First-principles data

## Zr4AlGe (P4/mcc)
r²SCAN results
imaginary part of the interband dielectric function at 0.5 eV: 56
imaginary part of the interband dielectric function at 0.75 eV: 38
imaginary part of the interband dielectric function at 1 eV: 32
imaginary part of the interband dielectric function at 1.25 eV: 24
imaginary part of the interband dielectric function at 1.5 eV: 19
imaginary part of the interband dielectric function at 2 eV: 18

## β-NaFeO2-type lithium selenoindate
r²SCAN results
NLO coefficient d_powder: 10.3 pm/V
largest second-harmonic generation d coefficient for all-parallel polarisations: 21.2 pm/V
Miller coefficient: 0.129 pm/V

## KNiPS4 (P42/mnm), at 300 K
r2SCAN+rVV10 results
phononic part of the thermal conductivity for heat flow along the crystallographic a axis: 1.7 W/mK
phonon thermal conductivity along b: 1.7 W/mK
κ_lat (c axis): 0.46 W/mK

## lead(II) titanate (No. 11)
GGA-PBEsol results
electron effective mass m*: 0.83 m_0

## Sn₃Pd₂La (No. 57)
r²SCAN results
EFG V_zz (La): 5.02 ×10²¹ V/m²
asymmetry parameter of the electric field gradient at La: 0.44
magnitude of C_Q(La): 25.0 MHz
highest ν_NQR(La): 5.26 MHz

## MoO(PO4) (Cc)
r2SCAN+U results
ΔE_f: -2.25 eV atom⁻¹

## V₅Ge₃B (No. 193)
r²SCAN results
magnetic moment per atom: 0.00 μB/atom

## RbFrH₂ (No. 123)
r2SCAN+rVV10 results
Fr–H nearest-neighbor distance: 3.11 Å
Rb–H nearest-neighbor distance: 3.11 Å

## TlNa₂RbBr₆ (No. 146)
r2SCAN+rVV10 results
ab-plane effective electron mass: 1.0 m_0
electron effective mass along [001]: 1.8 m_0

## HoPdTl (P-62m)
r²SCAN results
stiffness coefficient c11: 141 GPa
stiffness coefficient c12: 83.8 GPa
stiffness coefficient c13: 78.4 GPa
stiffness coefficient c33: 106 GPa
stiffness coefficient c44: 35.5 GPa

## RhSr₄ (No. 64)
r²SCAN results
Drude plasma frequency in the a direction: 2.5 eV
b-axis plasma energy: 2.7 eV
c-axis plasma frequency: 2.5 eV

## Sn₃Ir₂Ca₂ (No. 12)
r²SCAN results
EFG V_zz (Ca): -3.50 ×10²¹ V/m²
asymmetry parameter of the electric field gradient at Ca: 0.36
magnitude of C_Q(Ca): 3.45 MHz
highest ν_NQR(Ca): 0.730 MHz

## SnPb₄Te₅(100) surface (No. 139), 9.1 Å film
r2SCAN+rVV10 results
surface ionisation energy: 4.66 eV

## YSi₂ (101̄1) (P6/mmm)/CuGaSe₂ (110) (I4̄2d)
r2SCAN+rVV10 results
remark: this method failed a lab check: work of separation
work of interfacial separation: 1.14 J m-2

## AgFr₂F₄ (No. 64)
r²SCAN results
E above hull: 0.0 meV atom⁻¹
density ρ: 6.71 g/cc
formation energy E_f calculated with spin–orbit coupling (SOC): -2.276 eV atom⁻¹

## PbCuAg₂Se₄ (No. 82)
optB88-vdW results
remark: doubtful: it includes the strain energy of another functional's geometry
ΔE_f: -0.08 eV atom⁻¹

## BaH₂O (No. 129)
r2SCAN shifted to the HSE06 gap results
static refractive index n(0): 1.85
electronic contribution to the dielectric constant: 3.43
refractive index at 589 nm: 1.90
Δn(λ → ∞): 0.022
birefringence (λ = 589 nm): 0.024
Abbe number V_d: 27

## V3NiAl (P21/m)
r²SCAN results
volume dependence of the magnetic moment, ∂ln m/∂ln V: 3.08
bulk modulus (K): 161 GPa

## EuZnSbF (P4/nmm), +0.75% shear strain between [001] and [100]
PBEsol+SOC results
magnetic moment per atom: 1.72 μB/atom

## ordered TlBr₀.₇₅Cl₀.₂₅ (No. 13)
r2SCAN+rVV10 results
ΔE_f: -0.98 eV atom⁻¹

## SnTiSe₂S₂ (No. 8), 1 + 1 superlattice
r2SCAN+D3(BJ) results
density ρ: 4.683 g/cc
mean nearest-neighbour distance: 2.512 Å
unit cell dimension a: 13.56 Å
lattice parameter b: 3.585 Å
c lattice constant: 6.410 Å
β angle of the conventional unit cell: 117.9 deg

## CuMg₂ (No. 70)
vdW-DF3-opt2 results
V/N: 17.8 A^3/atom
lab value: volume 18.22 Å³/atom (diffraction)

## AlIn₂NAs₂ (No. 156)
GGA-PBEsol results
mean density of states in a window of roughly ±0.2 eV centred on E_F: 0.109 states/eV per atom
polycrystalline shear modulus in the Voigt-Reuss-Hill approximation: 29.11 GPa
Young's modulus E in the Hill approximation: 77.19 GPa
elastic constant C11: 113.9 GPa
elastic constant C12: 51.74 GPa
elastic constant C13: 46.57 GPa

## Mg5IrAg4 (P4/mmm)
r²SCAN results
density of states at the Fermi energy including spin-orbit interaction: 0.30 per eV per atom

## diamond-cubic Ge (Fd-3m), Al on Ge's site next to N on Ge's site
HSE results
spin magnetic moment in the 0 charge state: 0 μ_B
spin magnetic moment in the -2 charge state: 0 μ_B

## Ti₄Lu₂O₁₁ (No. 15), interstitial Lu (Luᵢ)
HSE results
transition level ε(3+/2+) measured from the VBM: 3.80 eV
transition level ε(3+/2+) measured down from the CBM: 1.01 eV

## SrNbF7 (P21/m)
HSE results
computed energy band gap: 6.88 eV

## CrAgCaF₆ (No. 163)
r2SCAN+U results
bandgap pressure coefficient α_P: -54.2 meV/GPa
computed ∂E_g/∂(ln V): 2.02 eV
computed rate of change of the minimum vertical gap with the natural logarithm of volume: 2.16 eV
volume dependence of the magnetic moment, ∂ln m/∂ln V: 0.02
bulk modulus (K): 37.2 GPa

## MoP (101̄1) (P6̄m2)/NbFeSb (110) (F4̄3m)
r2SCAN+rVV10 results
remark: this method failed a lab check: work of separation
work of interfacial separation: 3.29 J m-2

## lithium hexafluorotantalate (No. 148)
r²SCAN results
root-mean-square displacement of lithium along the c axis at 298 K: 0.134 Å
298 K rms displacement ⟨u_⊥c²⟩^(1/2) of lithium atoms: 0.142 Å
root-mean-square displacement of tantalum along the c axis at 298 K: 0.099 Å
298 K rms displacement ⟨u_⊥c²⟩^(1/2) of tantalum atoms: 0.108 Å
root-mean-square displacement of fluorine along the c axis at 298 K: 0.142 Å
298 K rms displacement ⟨u_⊥c²⟩^(1/2) of fluorine atoms: 0.147 Å

## Ca2As (I4/mmm), electrons
HSE06 + spin-orbit coupling results
(PF/τ)_max (300 K): 7.4 ×10¹⁰ W/(m K² s)
(PF/τ)_max (600 K): 15 ×10¹⁰ W/(m K² s)
(PF/τ)_max (900 K): 24 ×10¹⁰ W/(m K² s)

## Sr₆CdSnB₆O₁₈ (No. 148), at 600 K
r²SCAN results
wavenumber below which modes carry 50% of the heat in a polycrystal with 100 nm grains: 51 cm^-1
wavenumber below which modes carry 90% of the heat in a polycrystal with 100 nm grains: 141 cm^-1